compound & symmetry & case & functional & remark & result & expt. \\
\hline
ordered Hf$_{0.2}$Zr$_{0.8}$Se$_{1.4}$Te$_{0.6}$ & P3m1, #156 & neutral antisite Hf on the Zr sublattice (site 2 of 4), 45-atom cell & r2SCAN+D3(BJ)+SOC & - & mean density of states in a window of roughly ±0.4 eV centred on E$_F$ 0.208 states/eV per atom & - \\
Bi$_3$Se$_4$ & R$\bar{3}$m, #166 & P atom occupying a Se lattice site (6-fold site), 1 in 16 & r2SCAN+SOC & - & mean density of states in a window of roughly ±0.4 eV centred on E$_F$ 0.294 states/eV per atom & - \\
Cu$_3$Al$_2$Mo & C2, #5 & - & DFT-HSE06 & doubtful: a missing or small moment may come from starting with too little spin, or none & mean density of states in a window of roughly ±0.4 eV centred on E$_F$ 0.448 states/eV per atom & - \\
AlFeCo$_2$ & Fm$\bar{3}$m, #225 & - & DFT-HSE06 & - & mean density of states in a window of roughly ±0.4 eV centred on E$_F$ 0.336 states/eV per atom; degree of spin polarisation around E$_F$ -17.78 %; largest atomic spin magnetic moment 3.154 Bohr magnetons & CoFe0.5Al0.5 (Pm-3m): ordered moment = 2.68 μB (film, 10 nm, for Fe, 300 K, XMCD sum rules) \\
SiC & C2, #5 & Ge atom occupying a Si lattice site (site 2 of 3), 1 in 15 & DFT (LDA) & doubtful: the cells may differ in a second way, such as a distortion that only some of them made, so their differences needn't come from the stated change & mean density of states in a window of roughly ±0.4 eV centred on E$_F$ 0.157 states/eV per atom & - \\
TiMoGeC3 & P3m1 & -1.6% biaxial strain in the (0001) plane & DFT-r2SCAN & - & mean density of states in a window of roughly ±0.4 eV centred on E$_F$ 0.183 states/eV per atom; E(ε) − E(0) 7.480 meV per atom; average of the two in-plane principal stresses (tension taken as positive) -5.768 GPa & - \\
Mo$_3$TaSe$_6$Te$_2$ & Cm, #8 & +2% uniaxial strain along [100] & DFT-r2SCAN & - & mean density of states in a window of roughly ±0.4 eV centred on E$_F$ 0.376 states/eV per atom & - \\
TiTa & P$\bar{3}$m1, #164 & 4 + 4 superlattice & vdW-DF-C09 & - & mean density of states in a window of roughly ±0.4 eV centred on E$_F$ 1.326 states/eV per atom & - \\
cubic Al$_3$Ti & - & - & DFT-r2SCAN & - & mean density of states in a window of roughly ±0.4 eV centred on E$_F$ 0.527 states/eV per atom; Hill shear modulus 79.61 GPa; isotropic Young's modulus in the Voigt–Reuss–Hill (VRH) scheme 194.4 GPa; maximum phonon frequency at Γ (simulation cell) 362.1 1/cm; ν$_{VRH}$ 0.221; longitudinal acoustic velocity (polycrystalline average) 8.018 km s⁻¹ & Al3Ti (tI8, I4/mmm): shear modulus = 93 GPa (polycrystal, average of single-crystal constants); Al3Ti (I4/mmm): Young's modulus = 220 GPa (nanoindentation), Poisson's ratio = 0.16 (single crystal) \\
IrTi$_3$Zr$_2$ & R$\bar{3}$m, #166 & - & DFT-r2SCAN & - & mean density of states in a window of roughly ±0.4 eV centred on E$_F$ 1.104 states/eV per atom & - \\
Sn$_4$Pt$_5$Ag$_3$Zr$_4$ & P$\bar{4}$3m, #215 & - & DFT-HSE06 & - & mean density of states in a window of roughly ±0.4 eV centred on E$_F$ 0.293 states/eV per atom & - \\
Ta$_3$Zr$_2$Ge$_4$ & P2$_1$/c, #14 & Sc atom occupying a Ta lattice site (14-fold site), 1 in 12 & SOGGA & - & mean density of states in a window of roughly ±0.4 eV centred on E$_F$ 0.325 states/eV per atom & - \\